Simulation summary

When TaNbMoC2 [R3m] is calculated with PET-OMat-S (machine-learned potential), the atomic volume is 12.5 Å³/atom.
When PtZn (P4/mmm) at ambient pressure is measured, the volume is 14.40 Å³/atom (diffraction). We ran PET-OMAD-S (machine-learned potential) on L10 PtZn (at 7.5 GPa) and found that its atomic volume is 13.4 Å³/atom.
As measured, CrF2 (P21/c) has a volume of 12.96 Å³/atom (diffraction). We ran r²SCAN+U on CrF₂ [P4₂/mmc] and found that its atomic volume is 51.3 Å³/atom.
We ran r2SCAN on La3Sb [Pm-3n] and found that its atomic volume is 33.0 Å³/atom.
When Bi2Ge3Te6 (R3m) is measured, the volume is 28.37 Å³/atom (diffraction). We ran r²SCAN+rVV10 on Bi₂Ge₃Te₆ [R-3m] and found that its atomic volume is 30.2 Å³/atom.
When ScPt₂Sn₂ [P-3m1] is calculated with r2SCAN, the atomic volume is 20.9 Å³/atom.
We ran r2SCAN on CaPtSi3 [Cmmm] and found that its atomic volume is 18.5 Å³/atom.
When Sr2AuSb [Fm-3m] is calculated with HSE06, the atomic volume is 30.9 Å³/atom.
We ran r²SCAN+rVV10 on Mg4HgCl10 [R-3m] and found that its atomic volume is 22.8 Å³/atom.
We ran SevenNet-l3i5 (machine-learned potential) on CuAl₃ [I4/mmm] and found that its atomic volume is 15.1 Å³/atom.
When TlBiO₂(NO₃)₂ [P222₁] is calculated with r²SCAN+rVV10, the atomic volume is 11.8 Å³/atom.
When GdYb3O4F [R3m] is calculated with r2SCAN, the atomic volume is 14.0 Å³/atom.
When AsAlNP [Pmm2] is calculated with PBEsol, the atomic volume is 15.3 Å³/atom.
As measured, SiC (F-43m) has a volume of 10.35 Å³/atom (diffraction). We ran rSCAN on 3C-SiC [F-43m] and found that its atomic volume is 10.3 Å³/atom.
When BaHg2O2 [C2/m] is calculated with r2SCAN, the atomic volume is 24.1 Å³/atom.
We ran r2SCAN on CaCoSi₃ [Cmmm] and found that its atomic volume is 16.6 Å³/atom.